First-principles data

| crystal | symmetry | case | experiment | method | result |
|---|---|---|---|---|---|
| Mg₇Sn(114) surface | I4/mmm, #139 | Mg₇Sn-terminated, with Mg₇Sn beneath | - | DFT-r2SCAN | outward relaxation of surface Mg atoms relative to the slab center 0.04 angstrom; outward relaxation of surface Sn atoms relative to the slab center -0.04 angstrom |
| As₂In₃Sb | P6₃mc, #186 | Va_As (q = 0) defect (site 1 of 2), 36-atom supercell | - | DFT-r2SCAN | mean outward NN displacement Δr around the defect -0.393 angstrom; largest displacement of a host atom 1.109 angstrom |
| AlInGa4PAs5 | Pmm2 | - | - | GFN1-xTB (tight binding) | bulk modulus K 62 GPa |
| C₂₂H₃₀N₄O₁₂Zn₃ | P1̄, #2 | - | - | DFT-HSE06 | calculated lowest direct bandgap 3.24 eV; calculated E_gap with SO coupling 3.20 eV |
| AuC₂GeTi₄ | P6̄m2, #187 | - | - | DFT-r2SCAN | average partial charge on titanium by Bader partitioning 1.56 e; average partial charge on gold by Bader partitioning -1.13 e; average partial charge on germanium by Bader partitioning -1.02 e; average partial charge on carbon by Bader partitioning -2.05 e |
| LaYO2(CN2) | P3m1 | - | - | DFT-r2SCAN | electron effective mass 1.70 m0 |
| Co₂Ir₃Ti₃ | P6̄2m, #189 | - | - | HISS | calculated Eg 0.00 eV |
| LaLuO₈V₂ | I4̄m2, #119 | superlattice period 1 + 1 | - | B3PW91 | calculated Eg 4.74 eV |
| BeTe₄Zn₃ | P4̄3m, #215 | Te_Zn defect | - | r2SCAN+rVV10 with HSE06 band edges | zero-phonon line (ZPL) for hole capture at q = -1 1.47 eV; Franck-Condon shift dFC for capture of a hole by a center of charge -1 0.79 eV; average vibrational quantum for hole capture by a center of charge -1 12 meV; lower-bound Huang-Rhys factor for capture of a hole by the defect with charge -1 66.0; classical activation energy for non-radiative capture of a hole by the defect with charge -1 0.15 eV; vertical emission energy for radiative hole capture by the -1 state 0.68 eV |
| orthorhombic perovskite O₃ScSm | - | - | volume 12.70 Å³/atom (diffraction) | BLYP | atomic volume 13.3 Å^3/atom |
| B₇MoY₃ | Cmcm, #63 | - | - | DFT-r2SCAN | Im ε_inter at ħω = 3 eV 13; Im ε_inter at ħω = 5 eV 9.2 |
| BaF₆Pb | R3̄, #148 | Hᵢ defect, in the growth environment that most promotes this defect | - | r2SCAN with HSE06 band edges | E_f(q = +1, EF = E_VBM) -2.53 eV; E_f(q = 0, EF = E_VBM) 1.91 eV; E_f(q = -1, EF = E_VBM) 5.85 eV |